Q: What does r²SCAN with HSE06 band edges give for a F atom occupying a S lattice site in Cd₃BeS₄ in P4̄3m, cubic (in the growth regime where the defect forms most readily)?
A: The defect formation energy at the valence band maximum (q = +1) is -0.19 eV and the defect formation energy at the valence band maximum (q = -1) is 3.30 eV.

Task: estimate the r²SCAN+rVV10 with HSE06 band edges result for AgAlO₂(101̄0) (P6₃/mmc) deposited on RbDyS₂(101̄4) (R3̄m) (remark: 4f levels left out).
Answer: VBO (AgAlO₂ − RbDyS₂) -0.65 eV and CBO (AgAlO₂ − RbDyS₂) -0.91 eV

Task: estimate the r2SCAN result for CaYAuIn in P4mm, tetragonal.
Answer: wavelength at the reflectance minimum 520 nm and reflectance at the dip 49 %

Task: estimate the r²SCAN+rVV10 result for SrPd2Bi in R-3m.
Answer: D(EF) with spin-orbit interaction 0.60 per eV per atom

Q: What does r2SCAN give for Mg₂Ga₉Al in P4/mmm, tetragonal?
A: The absorptive part of the interband relative permittivity at 0.5 eV is 194, the absorptive part of the interband relative permittivity at 0.75 eV is 149, the absorptive part of the interband relative permittivity at 1 eV is 119, the absorptive part of the interband relative permittivity at 1.25 eV is 67, the absorptive part of the interband relative permittivity at 1.5 eV is 40 and the absorptive part of the interband relative permittivity at 2 eV is 18.

Task: estimate the mBEEF result for HfPd6Al in Cmmm (Cmmm order) (remark: doubtful: it includes the strain energy of another functional's geometry).
Answer: E_form -0.84 eV/atom

Task: estimate the r2SCAN result for Fe₆₈Si₂₀B₁₂ metallic glass (remark: a learned potential made the glass; some cells are partly ordered; this method failed its lab check).
Answer: lattice thermal conductivity at room temperature 0.88 W/m·K

Q: What does r²SCAN+U give for CuMn(PO4)2 in P21/m (at 600 K)?
A: The median group velocity vg of the heat carriers in the direction of maximum thermal conductivity is 2.2 km s⁻¹ and the median lifetime of heat-carrying phonons along the direction of highest thermal conductivity is 0.63 ps.

Task: estimate the r²SCAN+U result for a (111̄)-oriented surface of FeVO₄ (iron orthovanadate) in P1̄, triclinic.
Answer: surface ionization potential (IP) 7.30 eV

Q: What does PBEsol give for KTiO₃ in C2/m, monoclinic?
A: The direction-averaged optical dielectric constant is 5.201 and the zero-frequency electronic refractive index (directional average) is 2.281.

Q: What does r2SCAN give for YIrGaAl₄ in P4/mmm, tetragonal?
A: The bulk modulus B is 106 GPa.

Q: What does r2SCAN give for La₄MgPd in F4̄3m, cubic (remark: metallic, and in good metals electrons carry most of the heat)?
A: The Pugh's ductility index (B/G) is 2.34, the longitudinal elastic wave velocity (vl) is 3.26 km s⁻¹, the sound velocity vT (shear mode) is 1.70 km s⁻¹, the average acoustic velocity is 1.90 km s⁻¹, the θD is 178 K and the minimum lattice thermal conductivity κ_min is 0.37 W/m·K.

Task: estimate the r2SCAN result for Na2HgThS4 in P2/m.
Answer: me* along b 0.29 m₀, conduction-band effective mass 2° off the bc-plane normal 0.31 m₀ and electron effective mass at 2° from the c axis 0.56 m₀

Task: estimate the r²SCAN+rVV10 result for Mg4Te3S in Pmm2.
Answer: average electron effective mass 0.29 m₀

Task: estimate the r2SCAN result for GaCr3TiSe8 in R3m (at 600 K).
Answer: lattice contribution to the thermal conductivity along a within one grain of size 100 nm 2.4 W/m·K, b-axis lattice thermal conductivity of a single 100 nm grain 2.4 W/m·K and lattice thermal conductivity along the c axis within a single 100 nm grain 2.2 W/m·K

Task: estimate the HSE06 result for a Ba-site vacancy in Ba₂TiOF₆ in Cc, monoclinic (4a site at (0, 0.12, 0)).
Answer: (+2/+1) charge transition level above the VBM 0.96 eV, (+2/+1) charge transition level below the CBM 4.91 eV, (+1/0) charge transition level above the VBM 1.42 eV, (+1/0) charge transition level below the CBM 4.44 eV, (0/-2) charge transition level above the VBM 1.98 eV and (0/-2) charge transition level below the CBM 3.89 eV

Q: What does r²SCAN with HSE06 band edges give for a N-site vacancy in WN₂ (tungsten dinitride) in Fd3̄m, cubic?
A: The (+1/0) charge transition level above the VBM is 1.37 eV and the (+1/0) charge transition level below the CBM is 0.00 eV.

Task: estimate the revPBE result for Er in P63/mmc.
Answer: cell volume per atom 31.9 Å3/atom
As measured, it has a volume of 30.64 Å³/atom (diffraction).

Task: estimate the r²SCAN with HSE06 band edges result for a K-site vacancy in KCuZrS₃ in Cmcm, orthorhombic (in the growth regime where the defect forms most readily).
Answer: defect formation energy E^f for a mid-gap Fermi level -0.28 eV

Q: What does r²SCAN+rVV10 give for C₈H₄Cl₂CuN₂S₄ in C2/m, monoclinic?
A: The Vzz(Cu) is -7.56 ×10²¹ V/m², the asymmetry parameter η of the Cu EFG tensor is 0.52, the absolute value of eQV_zz/h at the copper nucleus is 40.2 MHz, the highest nuclear quadrupole resonance frequency of copper is 21.0 MHz, the Vzz(N) is -5.62 ×10²¹ V/m² and the asymmetry parameter η of the N EFG tensor is 0.16.

Task: estimate the r²SCAN+rVV10 result for amorphous As15Ge13Se72 (remark: a learned potential made the glass).
Answer: ion-clamped dielectric constant 6.90 and static dielectric constant 9.44

Task: estimate the r2SCAN result for SrZnF₄ in P2₁/c, monoclinic.
Answer: density of states effective mass for electrons 0.55 m₀, effective density of states at the conduction band edge at room temperature 1e+19 cm^-3, spacing of the two lowest CBs 2.34 eV, effective hole mass 2.8 m₀, density of states effective mass of holes 9.8 m₀ and valence-band effective DOS at room temperature 7.7e+20 cm^-3

Task: estimate the r²SCAN+rVV10 result for Fm-3m TiN(100) on I-42d MgGeAs2(001).
Answer: minimum distance across the interface d_min 2.29 Å and interface dipole Δ -2.49 eV

Q: What does r²SCAN+rVV10 give for AuSnTe₃ in P1̄, triclinic?
A: The average Bader charge of Au is -0.26 e, the average Bader charge of Sn is 0.66 e and the average Bader charge of Te is -0.13 e.

Task: estimate the r²SCAN+rVV10 shifted to the HSE06 gap result for C₆H₁₅F₄NS in P1̄, triclinic.
Answer: direct absorption onset at α = 1 μm⁻¹ 5.29 eV, calculated absorption onset relative to the band gap 0.04 eV, direct absorption onset at α = 10 μm⁻¹ 5.29 eV, direct absorption coefficient at 589 nm 0.00 per μm and η_max of an ideal 0.5 μm thick solar cell (direct transitions only) 0.0 %

Q: What does r2SCAN give for Zr₆AgC₄ in Cmcm, orthorhombic?
A: The optical dielectric constant (real part, 633 nm) is 3.9 and the ε″(633 nm) is 13.

Task: estimate the r2SCAN result for Sc₂ZrGaN in P4/mmm, tetragonal.
Answer: avg. Im ε_inter for λ from 800 to 2500 nm 8.8

Task: estimate the r²SCAN0 result for hexagonal zinc telluride in P6₃mc, hexagonal.
Answer: calculated bandgap 3.26 eV
When ZnTe (P63mc) is measured, the band gap is 2.3 eV (nanostructure, micro-photoluminescence of single nanowires at room temperature).

Task: estimate the r²SCAN with HSE06 band edges result for a Ba atom occupying a Ti lattice site in anatase (titanium(IV) oxide) (remark: further charges may be stable).
Answer: no. of unpaired electrons for defect charge +4 0.00, no. of unpaired electrons for defect charge +3 1, no. of unpaired electrons for defect charge 0 0.00 and no. of unpaired electrons for defect charge -2 0.00

Task: estimate the HSE06 result for LiGa₆Si in Cmce, orthorhombic.
Answer: calculated bandgap 1.27 eV

Task: estimate the r²SCAN+U result for BiCuF5 in C2/c.
Answer: per-atom electron population of the occupied F(2p) states 5.7 and centre of gravity of the occupied F 2p states with respect to the top of the valence band -2.93 eV

Task: estimate the r²SCAN+U result for YVO₃ in C2/c, monoclinic.
Answer: net spin moment 0.00 μ_B/atom